compound	space group	functional	result	experiment
tetragonal Mo2B	I4/mcm	r2SCAN meta-GGA	shear elastic modulus 159 GPa; Young's modulus of elasticity 406 GPa	-
Se	C2/m	DFT-LDA	wavenumber of the lowest-lying optical phonon at the Brillouin zone centre (negative if imaginary) -38.87 cm-1	-
Nb-Ni-Ru compound Nb6NiRu	Pm-3	r2SCAN meta-GGA	C_abs/V of a small sphere in water (400–700 nm) 9.0 μm²/μm³; C_abs/V of a small sphere in water (700–1350 nm) 2.5 μm²/μm³	-
ordered Hg0.5Zn0.5S0.25Te0.75	Pm	r2SCAN meta-GGA	lattice constant a 7.517 Å; cell length b 4.348 Å; c-axis length 7.635 Å; calculated density 6.665 g/cm^3; average nearest-neighbour interatomic distance 2.588 Å; lattice angle β of the conventional cell 109.0 °	-
HoAl2	Fd-3m	r2SCAN meta-GGA	C_abs/V of a small sphere in water (400–700 nm) 12 μm²/μm³; C_abs/V of a small sphere in water (700–1350 nm) 4.0 μm²/μm³	-
NaMgSb	P4/nmm	r2SCAN+rVV10	formation energy per atom -0.64 eV/atom	-
spinel V2MnO4	-	r2SCAN meta-GGA	volume 10.8 A^3/atom	volume = 11.04 Å³/atom (diffraction)
manganese iron nitride (MnFe3N4)	I-42m	r2SCAN meta-GGA	logarithmic volume derivative of the magnetic moment 0.88; hydrostatic bulk modulus 158 GPa	-
AuGe3Te4	Amm2	r2SCAN+rVV10	C44 8.8 GPa; C55 32.1 GPa; C66 20.5 GPa	-
CoPSe	P2_13	DFT (PBEsol)	Poisson's ratio (Voigt–Reuss–Hill average) 0.200; aggregate compressional wave velocity V_P 6.932 km/s; polycrystalline shear wave velocity 4.246 km/s; elastic Debye temperature θ_D 578.6 K	-
lithium yttrium copper arsenide (LiYCu2As2)	P-3m1	r2SCAN meta-GGA	Cu–As nearest-neighbor distance 2.42 Å; Li–Cu nearest-neighbor distance 2.62 Å; Y–As nearest-neighbor distance 2.95 Å	-
Mg-Au-Ga compound Mg5Au4Ga	P4/mmm	r2SCAN meta-GGA	(ρλ)_max (worst transport axis) 11.3 ×10⁻¹⁶ Ω m²	-